β-Y2Si2O7, biaxial ε∥ = +1.5%, (100) plane by DFT (r2SCAN) → cell volume per atom 13.3 Å3/atom; vs lab value: unstrained Y2Si2O7 (C2/m): volume = 12.91 Å³/atom (100 K, diffraction)
Ag3Sn2Ge3P6 (I-43m, cubic) by r2SCAN shifted to the HSE06 gap → α_dir(589 nm) 17 per μm, ideal solar conversion efficiency of a 0.5 micron thick PV cell without phonon-assisted absorption 14.6 %
wurtzite InP, oxygen incorporated on the phosphorus sublattice by hybrid DFT (HSE06) → trap level Et − Ev (+/0) 1.13 eV, trap depth Ec − Et (+/0) 0.35 eV, trap level Et − Ev (0/-) 1.46 eV, trap depth Ec − Et (0/-) 0.02 eV
Ag2SiTe3 (Cmc21, orthorhombic) by r2SCAN and r2SCAN+rVV10 → na 3.122, index of refraction for b-polarized light 3.090, refractive index nc (E ∥ c) 3.350
rhombohedral Bi by r2SCAN + SOC (remark: The undoped crystal's own electrons and holes change the coefficient by 10 μV/K or more up to 10¹⁹ per cm³ at 300 K, up to 10²⁰ at 600 K and up to 10²⁰ at 900 K, and the second set's often at heavier doping and lower temperature too. Those values, of which some even have their sign reversed, hang on the overlap, and on giving electrons and holes the same relaxation time. r2SCAN can close a real gap. HSE06 gives these bands no gap) → σaa/τ at zero doping and T = 300 K 5.1 ×10¹⁸ per Ω m s, σaa/τ at zero doping and T = 600 K 12 ×10¹⁸ per Ω m s, σaa/τ at zero doping and T = 900 K 23 ×10¹⁸ per Ω m s, relaxation-time-normalized electrical conductivity of the undoped crystal parallel to the c axis at 300 K 3.8 ×10¹⁸ per Ω m s, relaxation-time-normalized electrical conductivity of the undoped crystal parallel to the c axis at 600 K 8.4 ×10¹⁸ per Ω m s, relaxation-time-normalized electrical conductivity of the undoped crystal parallel to the c axis at 900 K 15 ×10¹⁸ per Ω m s
MgMn2Fe2(PO4)4 (Pm, monoclinic) by r2SCAN+U → E_hull 74 meV/atom, crystal density 3.59 g/cm3
hexagonal BiPO4 (P3121, trigonal) by DFT (r2SCAN) → mn* parallel to the (001) plane 2.1 m₀, electron effective mass along [001] 0.65 m₀
Mg6SbPN2 (Fm-3m, cubic), start: r²SCAN by G0W0 from r2SCAN → smallest direct quasiparticle gap from G0W0 on top of r2SCAN 2.32 eV, energy of the minimum direct gap above Eg in r²SCAN-based G₀W₀ 0.02 eV